Simulation summary

RuBiO₄ (P2₁/c, No. 14) was studied in r²SCAN, where its frequency-pressure slope of the highest phonon mode equals 5.4 cm-1/GPa, its mode Grüneisen parameter of the highest-frequency phonon equals 1.05, its minimum Grüneisen coefficient of vibrational modes with wavenumbers of at least 50 cm-1 equals -0.27 and its bulk modulus equals 140 GPa.
Within r²SCAN, A15 Nb₃Te is found to have a frequency-pressure slope of the highest phonon mode of 3.0 cm-1/GPa, a mode Grüneisen parameter of the highest-frequency phonon of 1.98, a minimum Grüneisen coefficient of vibrational modes with wavenumbers of at least 50 cm-1 of 1.37 and a bulk modulus of 176 GPa.
Within r²SCAN, MoZn₃N₄ (Pmn2₁, No. 31) is found to have a frequency-pressure slope of the highest phonon mode of 3.3 cm-1/GPa, a mode Grüneisen parameter of the highest-frequency phonon of 0.63, a minimum Grüneisen coefficient of vibrational modes with wavenumbers of at least 50 cm-1 of -0.6 and a bulk modulus of 161 GPa.
trirutile-type Ta₂NiO₆ was studied in r2SCAN+U, where its frequency-pressure slope of the highest phonon mode equals 4.3 cm-1/GPa, its mode Grüneisen parameter of the highest-frequency phonon equals 1.02, its minimum Grüneisen coefficient of vibrational modes with wavenumbers of at least 50 cm-1 equals -5.6 and its bulk modulus equals 209 GPa.
In experiments on Bi2Mg3 (P-3m1), the bulk modulus is 37 GPa (trigonal CaAl2Si2-type, 300 K, equation of state fit to powder XRD). Within r2SCAN+rVV10, trigonal Bi₂Mg₃ is found to have a frequency-pressure slope of the highest phonon mode of 5.7 cm-1/GPa, a mode Grüneisen parameter of the highest-frequency phonon of 1.00, a minimum Grüneisen coefficient of vibrational modes with wavenumbers of at least 50 cm-1 of 1.0 and a bulk modulus of 42 GPa.
SrBi3 (Pm-3m) was studied in r2SCAN+rVV10, where its frequency-pressure slope of the highest phonon mode equals 4.6 cm-1/GPa, its mode Grüneisen parameter of the highest-frequency phonon equals 1.80, its minimum Grüneisen coefficient of vibrational modes with wavenumbers of at least 50 cm-1 equals 1.8 and its bulk modulus equals 48 GPa.
As measured, MgCO3 (R-3c) has a bulk modulus of 114 GPa (magnesite). magnesite (MgCO₃) was studied in r²SCAN, where its frequency-pressure slope of the highest phonon mode equals 4.7 cm-1/GPa, its mode Grüneisen parameter of the highest-frequency phonon equals 0.36, its minimum Grüneisen coefficient of vibrational modes with wavenumbers of at least 50 cm-1 equals -0.01 and its bulk modulus equals 113 GPa.
Within r2SCAN+rVV10, Er₅Sb₃ (P6₃/mcm, No. 193) is found to have a frequency-pressure slope of the highest phonon mode of 3.9 cm-1/GPa, a mode Grüneisen parameter of the highest-frequency phonon of 1.66, a minimum Grüneisen coefficient of vibrational modes with wavenumbers of at least 50 cm-1 of 0.4 and a bulk modulus of 77 GPa.
Within r²SCAN, ZnPd₂ (Pnma, No. 62) is found to have a frequency-pressure slope of the highest phonon mode of 3.4 cm-1/GPa, a mode Grüneisen parameter of the highest-frequency phonon of 2.47, a minimum Grüneisen coefficient of vibrational modes with wavenumbers of at least 50 cm-1 of 1.5 and a bulk modulus of 165 GPa.
NiYGe₂ (Cmcm, No. 63) was studied in r²SCAN, where its frequency-pressure slope of the highest phonon mode equals 5.0 cm-1/GPa, its mode Grüneisen parameter of the highest-frequency phonon equals 1.89, its minimum Grüneisen coefficient of vibrational modes with wavenumbers of at least 50 cm-1 equals 0.8 and its bulk modulus equals 108 GPa.
Within r²SCAN, Fe3Ge (Pm-3m) is found to have a frequency-pressure slope of the highest phonon mode of 3.3 cm-1/GPa, a mode Grüneisen parameter of the highest-frequency phonon of 1.81, a minimum Grüneisen coefficient of vibrational modes with wavenumbers of at least 50 cm-1 of 1.66 and a bulk modulus of 164 GPa.
When CaCO3 (calcite, R-3c) is measured, the bulk modulus is 76.8 GPa. Within r²SCAN, CaCO₃-IIIb (P1̄, No. 2) is found to have a frequency-pressure slope of the highest phonon mode of 7.8 cm-1/GPa, a mode Grüneisen parameter of the highest-frequency phonon of 0.29 and a bulk modulus of 58 GPa.
Ir₃YB₂ (P6/mmm, No. 191) was studied in r²SCAN, where its frequency-pressure slope of the highest phonon mode equals 5.4 cm-1/GPa, its mode Grüneisen parameter of the highest-frequency phonon equals 2.20, its minimum Grüneisen coefficient of vibrational modes with wavenumbers of at least 50 cm-1 equals -0.4 and its bulk modulus equals 262 GPa.
Within r²SCAN, ReNaKH₉ (Pnma, No. 62) is found to have a frequency-pressure slope of the highest phonon mode of 10.3 cm-1/GPa, a mode Grüneisen parameter of the highest-frequency phonon of 0.12, a minimum Grüneisen coefficient of vibrational modes with wavenumbers of at least 50 cm-1 of 0.11 and a bulk modulus of 23 GPa.
Mg₂₃Th₆ (Fm3̄m, No. 225) was studied in r²SCAN, where its frequency-pressure slope of the highest phonon mode equals 9.0 cm-1/GPa, its mode Grüneisen parameter of the highest-frequency phonon equals 1.30, its minimum Grüneisen coefficient of vibrational modes with wavenumbers of at least 50 cm-1 equals 0.8 and its bulk modulus equals 46 GPa.
Within r²SCAN, ordered W₀.₈₇₅Mo₀.₁₂₅ (Im3̄m, No. 229) (remark: In frozen waves, with the same functional and other k-points, the mode nearest to the one at 105 cm⁻¹ lies at 119, so that frequency is doubtful) is found to have a frequency-pressure slope of the highest phonon mode of 1.7 cm-1/GPa, a mode Grüneisen parameter of the highest-frequency phonon of 2.16, a minimum Grüneisen coefficient of vibrational modes with wavenumbers of at least 50 cm-1 of 0.9 and a bulk modulus of 315 GPa.